First-principles data

At the r2SCAN meta-GGA level, Y6CoIn2 (space group Fm-3m) shows a calculated electronic band gap of 0.00 eV.

According to r2SCAN meta-GGA, BaO6SiTe (space group P312) has a calculated electronic band gap of 4.19 eV.

According to HSE06 hybrid DFT, GeSe4Y2 (space group Fd-3m) has a calculated electronic band gap of 1.63 eV.

At the r2SCAN meta-GGA level, Mo2N3Y (space group I-4m2) shows a calculated electronic band gap of 0.00 eV.

At the HSE06 hybrid DFT level, P2SnZn (space group Pmc2_1) shows a calculated electronic band gap of 1.42 eV. As measured, P2SnZn (chalcopyrite, I-42d) has a band gap of 1.64 eV (photoelectrochemical measurement).

According to HSE06 hybrid DFT, AlCuGa4Te8 (space group P-42m) (-3% [001] uniaxial strain) has a calculated electronic band gap of 1.04 eV.

According to r2SCAN+U, K4O12Pu3Tl (space group I4/m) has a calculated electronic band gap of 1.01 eV.

At the SCAN0 level, Rb2CuAgHfTe4 (space group C222) shows a calculated electronic band gap of 2.96 eV.

According to G₀W₀@PBE, Bi2O5Sr2 (space group Pnma) (r2SCAN-optimized structure) has a calculated electronic band gap of 3.77 eV.

At the r2SCAN+SOC level, AuCa2Sn (space group P4/mmm) shows a calculated electronic band gap of 0.00 eV.

At the HSE06 hybrid DFT level, Cu2Ga2STe3 (space group C2) shows a calculated electronic band gap of 1.48 eV.

At the DFT (PBEsol) level, Cd2GeSe4 (space group I-42m) (+2.4% biaxial strain in the (001) plane) shows a calculated electronic band gap of 1.26 eV.

At the HSE06 hybrid DFT level, alpha-Y2Si2O7 (space group P-1) shows a calculated electronic band gap of 6.54 eV.

According to HISS, InNbO4 (space group C2/m) (on the lattice of GaNbO4) has a calculated electronic band gap of 6.00 eV.

At the HSE06 hybrid DFT level, Bi2O5Ti (space group Cmc2_1) shows a calculated electronic band gap of 3.87 eV.

According to r2SCAN+D4, PbCrO4 (space group P21/c) has a calculated electronic band gap of 2.08 eV. Experimentally, it has a band gap of 2.3 eV (monazite, monoclinic P21/n, optical absorption).

According to sX-LDA, beta-cristobalite O2Si (space group I-42d) (-1% [110] uniaxial strain) has a calculated electronic band gap of 7.42 eV. In the lab, unstrained O2Si (amorphous, fused silica) shows a band gap of 8.9 eV.

At the HSE06 hybrid DFT level, Tl3In3CrBr8 (space group C2/m) shows a calculated electronic band gap of 2.13 eV.

According to HSE06 hybrid DFT, AgRbSe (space group P6_3/mmc) has a calculated electronic band gap of 1.13 eV.

According to HSE06 hybrid DFT, CsO (space group Cmce) (+2.25% [010] uniaxial strain) has a calculated electronic band gap of 3.25 eV.

According to HISS, MgCd4S4Te (space group R3m) has a calculated electronic band gap of 1.20 eV.

According to GW (G₀W₀@r2SCAN), BaBiFSe2 (space group P4/nmm) (+1.5% [110] uniaxial strain) has a calculated electronic band gap of 1.13 eV.

At the MGGAC level, Ba4Se3Te (space group Pmmm) shows a calculated electronic band gap of 2.55 eV.

According to GW (G₀W₀@PBEsol), Ba2La2O5 (space group P21/c) (+0.75% biaxial strain in the (001) plane) has a calculated electronic band gap of 5.50 eV.

At the HSE06 hybrid DFT level, C18H24N2O10S2 (space group P-1) shows a calculated electronic band gap of 3.95 eV.

At the HSE06 hybrid DFT level, Mg2O3Zn (space group Cc) ((001) in-plane biaxial strain of +1.2%) shows a calculated electronic band gap of 4.03 eV.

According to DFT (PBEsol), a sheet of CdSn5O6 (-0.8% biaxial strain in its plane) has a calculated electronic band gap of 1.52 eV.

According to GW (G₀W₀@HSE06), BrClIn2O2 (space group Pmm2) (cell parameters taken from Tl2O2ClBr) has a calculated electronic band gap of 4.25 eV.

At the r2SCAN+rVV10 level, At5I3Pb4 (space group Cm) shows a calculated electronic band gap of 2.09 eV.

According to r2SCAN meta-GGA, AuBaGa2 (space group R-3m) has a calculated electronic band gap of 0.00 eV.

At the HSE06 hybrid DFT level, Ba2F9FrNi2 (space group R3m) shows a calculated electronic band gap of 6.29 eV.

According to DFT-LDA, Cl3CoIMg (space group P1) has a calculated electronic band gap of 0.57 eV.